First-principles data

## L10 NiCu in P4/mmm
DFT (LDA) results
atomic volume: 10 A^3/atom

## RaSrMg2Se4 in Cm
DFT-PBEsol results
atomic volume: 28 A^3/atom

## FeSr<sub>2</sub>O<sub>4</sub> in Cmce, double counting: following, kelvin: 600
PBEsol+DMFT at 600 K, paramagnetic results
DMFT band gap in the paramagnetic phase: 0.0 eV
largest screened local moment along one axis from paramagnetic DMFT: 3.8 μB
largest equal-time local moment ⟨m_z²⟩^(1/2) from dynamical mean-field theory (DMFT): 3.92 μB

## Cs2TeI6 in Fm-3m, +1.6% biaxial strain in the (001) plane
DFT-PBEsol results
atomic volume: 44 A^3/atom

## Na3CoO4 in P-1
DFT-r2SCAN results
formation energy per atom: -1.4 eV per atom

## Au<sub>2</sub>S in Pn-3m
DFT-PBEsol results
lowest zone-center optical phonon frequency (negative if imaginary): 18.20 1/cm

## TlSbS<sub>2</sub> in Cm
DFT-r2SCAN results
electron effective mass: 0.22 m_e

## CoLaO<sub>3</sub> in Pnma
r2SCAN+U results
theoretical density: 6.85 g/cc
expt.: CoLaO3 (R-3c): density = 7280 kg/m³ (298 K, from lattice constants)

## ScLiS<sub>2</sub> in R-3m, +1.5% uniaxial strain along [1-100]
PET-MAD-S 1.6 (machine-learned potential) results
E<sub>strain</sub>: 1.519 meV per atom
uniaxial stress (+ tensile, − compressive): 1.803 GPa

## HfF<sub>2</sub> in I4/mmm
DFT-PBEsol results
remark: without LO-TO splitting
ω<sub>max</sub>(Γ): 473 1/cm

## Au<sub>3</sub>KS<sub>2</sub> in P6<sub>3</sub>/mmc
DFT-r2SCAN results
theoretical density: 5.80 g/cc
decomposition energy ΔE<sub>d</sub> (compound minus competing phases): 93 meV per atom
atomisation energy per atom: 3.25 eV per atom

## Rb<sub>2</sub>Al<sub>2</sub>O<sub>7</sub>B<sub>2</sub> in P312
DFT-r2SCAN results
theoretical density: 3.10 g/cc
decomposition energy ΔE<sub>d</sub> (compound minus competing phases): -29 meV per atom
atomisation energy per atom: 5.96 eV per atom

## TaMoC<sub>2</sub> in P-3m1
DFT-PBEsol results
formation energy per atom: -0.1 eV per atom

## Cr<sub>2</sub>Sc<sub>3</sub>O<sub>3</sub>Cl<sub>9</sub> in P-3
r2SCAN+rVV10 results
formation energy per atom: -2.5 eV per atom

## TiHfN<sub>2</sub> in R3m, on the lattice of HfZrN2
DFT-PBEsol results
avg. NN distance r<sub>NN</sub>: 2.102 Å
mean distance d<sub>avg</sub> of the 4 nearest atoms from the Ti site: 2.086 Å

## rutile-type CoF<sub>2</sub>
r2SCAN+U results
atomic volume: 12 A^3/atom
expt.: volume = 11.68 Å³/atom (diffraction)

## AuScSi in P-6m2
DFT-PBEsol results
bulk resistivity at room temperature: 51 μΩ·cm

## Sb<sub>2</sub>S<sub>3</sub> in C2/m, 2D sheet, 1 layer
PBE+D3(BJ) results
energy of cleavage: 0.3 J/m²

## Cu<sub>3</sub>Cs<sub>3</sub>Se<sub>4</sub> in Immm, no spin
DFT-r2SCAN results
formation energy per atom: -0.7 eV per atom

## 2H-SnS<sub>2</sub> in P-3m1, -3% biaxial strain in the (0001) plane, other dimensions held
LDA (VWN) results
electron effective mass: 0.33 m_e

## Ti<sub>3</sub>Cd<sub>2</sub>O<sub>8</sub> in C2/m
DFT-r2SCAN results
remark: without LO-TO splitting
ω<sub>max</sub>(Γ): 701 1/cm

## SnInGeTe in P-3m1
DFT-r2SCAN results
theoretical density: 5.43 g/cc
decomposition energy ΔE<sub>d</sub> (compound minus competing phases): 13 meV per atom
atomisation energy per atom: 3.18 eV per atom

## scheelite-type SrMoO4 in I41/a
DFT-HSE06 results
calculated minimum direct band gap: 5.23 eV

## AlSb in F-43m, +1.8% shear strain between [001] and [110]
DFT-PBEsol results
calculated direct band gap: 1.371 eV
expt.: unstrained AlSb (F-43m): smallest direct gap = 2.32 eV

## La2CrReN6 in Fm-3m, no spin
DFT-r2SCAN results
atomic volume: 12 A^3/atom

## Mo<sub>3</sub>Ti in Cmmm
AM05 results
atomic volume: 15 A^3/atom

## AgMgInTe3 in Cm
r2SCAN+rVV10 results
electron DOS mass: 0.14 m_e
m*<sub>e</sub> along the lightest axis: 0.12 m_e
electron effective mass in the heaviest direction: 0.18 m_e
interband spacing to the next-higher band at the electron band edge: 1.74 eV
m*<sub>DOS</sub>,h: 1.83 m_e
smallest principal effective mass of holes: 0.21 m_e

## Nb<sub>2</sub>CaO<sub>6</sub> in Aea2
r2SCAN+rVV10 results
calculated minimum direct band gap: 4.20 eV

## B<sub>3</sub>N<sub>2</sub>P in Imm2
GFN1-xTB (tight binding) results
calculated direct band gap: 3.877 eV

## AuCa<sub>3</sub>Na<sub>2</sub>Sb<sub>3</sub> in Amm2
a fit to the RPA's screening (on r2SCAN's bands) results
screening parameter μ: 1.15 Å⁻¹

## ErRh2Si in Cmcm, no spin
DFT-PBE results
theoretical density: 9.47 g/cc
total DOS at the Fermi energy: 0.42 per eV per atom

## EuCs<sub>6</sub>Te<sub>4</sub> in P-43m
DFT-PBE results
maximum local magnetic moment: 6.92 μB
net magnetization: 0.12 T
energy change from FM to the most stable non-FM ordering: 0.0 meV per magnetic atom